Calculated properties

- PtSc₂Sb (Amm2): r2SCAN meta-GGA electronic DOS at the Fermi energy 0.38 per eV per atom
- MgZn3Te4 (I-42m): r2SCAN meta-GGA r2SCAN phonon thermal conductivity in the a direction at 300 K from Boltzmann transport theory 12.70 W/m-K, b-axis lattice thermal conductivity at 300 K from the Boltzmann transport equation with r2SCAN 12.70 W/m-K, lattice thermal conductivity along the c axis at 300 K (BTE, r2SCAN) 11.96 W/m-K, MFP below which phonons contribute 50% of κ_lat at 300 K (r²SCAN, BTE) 403.8 nm, directionally averaged lattice thermal conductivity κl at 300 K for a monoisotopic composition (Peierls–Boltzmann equation, r2SCAN) 12.81 W/m-K, Γ_4ph/Γ_total of heat-carrying phonons at 300 K (r2SCAN, BTE) 19.0 %
- MgY₅ (P4/mmm): r2SCAN meta-GGA worst-axis ρ0λ 113 ×10⁻¹⁶ Ω m²
- PtUGe (Pnma): r2SCAN meta-GGA incompressibility 120 GPa
- trigonal Zr₅Te₆(112̄0)/rhombohedral Sb₂TeSe₂(0001) contact: r2SCAN+rVV10 with HSE06 band edges (remark: this method failed a lab check: a barrier's change between two metals on one substrate) barrier height ΦBp 0.749 eV
- La3Ni2Zn2 (C2/m): r2SCAN meta-GGA ħω_p (intraband, unscreened) 3.14 eV, minimum unscreened plasma energy over polarizations 2.83 eV, lowest plasmon energy 11.71 eV, Q_LSP (−ε′/ε″) at 633 nm 0.36, solar absorptivity of the opaque material 38 %, T_lum (film thickness 10 nm) 27 %
- GaLiNa₂As₂(110) surface (Cmce), top layer Na, then As and Li: r2SCAN meta-GGA onset of empty surface states below the bulk CB edge 0.14 eV, average surface stress (fxx + fyy)/2 (positive in tension) 0.1 N/m
- TiPt2 (Immm), (015) surface: r2SCAN meta-GGA E_vac − EF 4.8 eV
- ScCr(BO3)2 (R-3): HSE06 hybrid DFT Λ50 at 300 K (phonon BTE, HSE06) 49.4 nm, 4-phonon scattering normalised by total scattering for heat-transporting modes at 300 K (phonon Boltzmann equation, HSE06 hybrid DFT) 3.3 %, increase in lattice thermal conductivity on isotopic purification at 300 K (HSE06) 1.1 %
- AlIr₅V₄ (P4/mmm): r2SCAN meta-GGA modulus of rigidity 145 GPa, Young's modulus 368 GPa, Poisson's ratio 0.27, ρ_calc 14.4 g/cm³, hydrostatic bulk modulus 269 GPa, AU 0.44
- CdSrBaAs₂ (Cmc2₁), on the lattice of BaSrMgAs2: LC-ωPBE computed band gap Eg 5.5 eV
- GaPtRuHf (I4̄m2): r2SCAN meta-GGA average interband ε₂ between 800 and 2500 nm 10
- MgO (R3̄m), at 300 K: r2SCAN meta-GGA phononic part of the thermal conductivity 21 W/m-K, monoisotopic lattice thermal conductivity 22 W/m-K, lattice thermal conductivity κL for 100 nm grains 16 W/m-K, lattice contribution to the thermal diffusivity 6.3 mm²/s, volumetric specific heat at constant volume 3.28 MJ/(m³ K), heat-capacity-weighted anharmonic linewidth (% of frequency) 1.1 [measured: MgO (Fm-3m): thermal conductivity = 60 W/(m K) (295 K)]
- B2 VTc(110) grown on orthorhombic Ca₂SnO₄(010): r2SCAN+rVV10 (remark: this method failed a lab check: work of separation) separation work 3.53 J/m²
- VSrF₄ (C2/c): r2SCAN+U volume 15 Å^3/atom
- wurtzite-derived BeSiN₂, point defect Va(N), site 4a at 0.08 0.62 0.37: r2SCAN with HSE06 band edges (3+/+) CTL above the VBM 1.02 eV, (3+/+) CTL below the CBM 5.48 eV, (+/0) CTL above the VBM 4.57 eV, (+/0) CTL below the CBM 1.93 eV, (0/−) CTL above the VBM 5.04 eV, (0/−) CTL below the CBM 1.46 eV